At the r2SCAN+rVV10 level, NaAuThSe3 (Cmcm) shows a m_e* of 0.27 m_e.

According to r2SCAN, ErMn₃B₂ (#191) has an atomic volume of 12 Å^3/atom.

According to r2SCAN shifted to the HSE06 gap, chalcopyrite In₀.₅Ga₀.₅P (#122) has a refractive index n (λ → ∞) of 3.01, a high-frequency dielectric constant of 9.08, a RI at 589 nm of 3.44, a birefringence in the long-wavelength limit of 0.021, a birefringence at a wavelength of 589 nm of 0.020 and a photon energy at which the direct absorption coefficient reaches 1 μm⁻¹ of 2.02 eV.

At the r2SCAN+rVV10 level, caesium thiocyanate (#62) shows a pressure derivative of the band gap of -89.2 meV/GPa, a theoretical dE_g/d ln V of 1.45 eV, a theoretical hydrostatic deformation potential of the lowest direct gap (dE/d ln V) of 1.25 eV and a bulk modulus of 16.3 GPa. Measurements on it find a bulk modulus of 13.2 GPa (adiabatic).

At the r2SCAN+rVV10 level, Cs₂CuMnS₄ (#70) shows a m_e*[010] of 0.66 m_e, a conduction-band effective mass along a of 2.0 m_e and an electron effective mass along the c axis of 3.0 m_e.

According to r2SCAN, Zr₅FeBi₃ (#189) (remark: metallic, and in good metals electrons carry most of the heat) has a K/μ of 1.79, a longitudinal speed of sound of 4.41 km s⁻¹, a v_t of 2.49 km s⁻¹, an average speed of sound of 2.77 km s⁻¹, a T_D of 295 K and a κ_min of 0.67 W/(m K).

At the HSE06 level, a N atom occupying an O lattice site (NO) in hexagonal dysprosium sesquioxide (Wyckoff position 1a (0, 0, 0)) (remark: 4f levels left out) shows a charge-state transition level (0/−1) referenced to the VBM of 2.06 eV and a charge-state transition level (0/−1) under the CBM of 3.69 eV.

According to r2SCAN+rVV10, K₃NpPu₃Te₈ (#166) has a magnetic moment of 0.8 μB/atom.